First-principles data

strontium amide in I4_1/amd, conduction-band electrons by HSE06 + spin-orbit coupling → thermoelectric power at 300 K and a carrier density of 1e+18 cm⁻³ -396 μV K⁻¹, thermoelectric power at 300 K and a carrier density of 1e+19 cm⁻³ -206 μV K⁻¹, thermoelectric power at 300 K and a carrier density of 1e+20 cm⁻³ -65 μV K⁻¹
rubidium copper vanadium sulfide (RbCu2VS4) in Ama2, at the r2SCAN geometry by G0W0 from PBE → calculated band gap 2.12 eV [measured: band gap 1.45 eV (optical measurement)]
barium neodymium beryllium oxide (BaNd2BeO5) in P2_1/c by r2SCAN → energy spacing of the two uppermost valence bands 0.02 eV
TaNb2Ru in P4/mmm, 99Ru Mössbauer spectrum by r2SCAN → Ru Mössbauer isomer shift with respect to ruthenium metal -0.02 mm/s, Ru Mössbauer quadrupole coupling constant e²qQ -0.48 mm/s, V_zz at the Ru nucleus -6.22 ×10²¹ V/m², (V_xx − V_yy)/V_zz at the Ru site 0.00
titanium vanadium carbide (Ti5VC6) in P-3m1 by LDA → density of electronic states g(E) within roughly 0.4 eV on either side of the Fermi level 0.246 states/eV per atom
Mg-Fe-Sn compound MgFeSn4 in I4/mcm by r2SCAN → shortest Fe–Sn distance 2.85 Å, shortest Mg–Fe distance 2.89 Å
KHTeOF4 in P21 by r2SCAN → mean Bader charge on potassium atoms 0.91 e, mean Bader charge on hydrogen atoms 0.64 e, mean Bader charge on tellurium atoms 2.69 e, mean Bader charge on oxygen atoms -1.22 e, mean Bader charge on fluorine atoms -0.76 e
barium niobium molybdenum oxide (Ba2NbMoO6) in I4_1/amd, double counting: fixed, bands: r2scan, kelvin: 600 by r2SCAN+DMFT at 600 K with a fixed double counting, paramagnetic → charge gap of the paramagnetic DMFT solution 0.0 eV, maximum persistent local moment μ_loc (one Cartesian component, paramagnetic DMFT) 2.08 μ_B, largest unscreened (instantaneous) local moment along one axis within DMFT 2.47 μ_B
C6H8ClNO in P21/c by r2SCAN+rVV10 → volume 9.5 Å3/atom [measured: volume 9.85 Å³/atom (173 K, diffraction)]
bismuth(III) selenide in Pnma by phonons at Γ and the response to a field (r2SCAN+rVV10) → zero-frequency dielectric constant ε(0) given to AMSET 67.4, effective energy of the polar optical phonons 18 meV
Pd-Pt-In compound Pd6PtIn in C2/m by r2SCAN → bulk modulus K 183 GPa
chromium vanadium selenide (CrVSe3) in P2_1/m by r2SCAN → electron effective mass 1.80 m0
(113)-oriented Ga2PSb surface in P-4m2 by r2SCAN → surface energy σ 0.65 J/m2
Mg-Pd-In compound Mg2PdIn8 in P4/mmm by r2SCAN → elastic tensor component C11 71.3 GPa, elastic tensor component C12 40.5 GPa, elastic tensor component C13 45.1 GPa, elastic tensor component C33 67.4 GPa, elastic tensor component C44 13.1 GPa, elastic tensor component C66 12.4 GPa
GeSi3 in Cmcm by HSE06 → calculated direct band gap 1.164 eV
orthorhombic cesium lead tribromide by vdW-DF3-opt2 (remark: it relaxed far from the starting structure) → bulk modulus K 18 GPa [measured: bulk modulus 17.5 GPa (orthorhombic perovskite, 300 K, high-pressure synchrotron powder XRD)]
Ba-Au-In compound BaAu4In6 in P-6m2 by r2SCAN → CIELAB lightness L* 87, redness (a*) 2, CIE b* 2, CIELAB chroma C* 3
film of hexagonal Zr(10-10) on monoclinic HfZrO4(001) [ferroelectric hafnia (100)] by r2SCAN+rVV10 → shortest distance across the interface 2.06 Å, interfacial dipole -0.345 eV
lithium peroxide in Pnma by r2SCAN → ratio of bulk modulus to shear modulus 1.66, longitudinal speed of sound 7.90 km/s, v_t 4.57 km/s, average sound velocity 5.07 km/s, Debye temperature θ_D 753 K, minimum lattice contribution to the thermal conductivity 2.4 W/m·K
Ca-Au-Zn compound Ca3Au4Zn4 in Immm by r2SCAN → Drude plasma energy ħΩ_p 4.90 eV, RMS Fermi velocity 6.90 ×10⁵ m/s, figure of merit ρ_0λ 14.9 ×10⁻¹⁶ Ω m², minimum unscreened plasma frequency 4.51 eV, highest plasma frequency ω_p in any direction 5.44 eV, ρλ along the most favorable axis 11.9 ×10⁻¹⁶ Ω m²
La4Pt2Bi in Cmcm, (100) surface, ending in La4Pt2Bi over La4Pt2Bi by r2SCAN → average surface stress (f_xx + f_yy)/2 (positive in tension) 0.8 N/m
K2HgSnSe4 in I-42m, at 300 K by r2SCAN+rVV10 → median speed of heat-carrying phonons along the highest-κ direction 1.4 km/s, median phonon scattering time for heat-carrying modes in the direction of best heat conduction 4.3 ps
Cu3O16P4Sn in Pm by HSE06 → magnitude of the largest Cu magnetic moment within atomic spheres 0.76 μ_B
(201)-oriented sodium heptafluoroniobate surface in C2/c by r2SCAN → surface energy σ 0.30 J/m2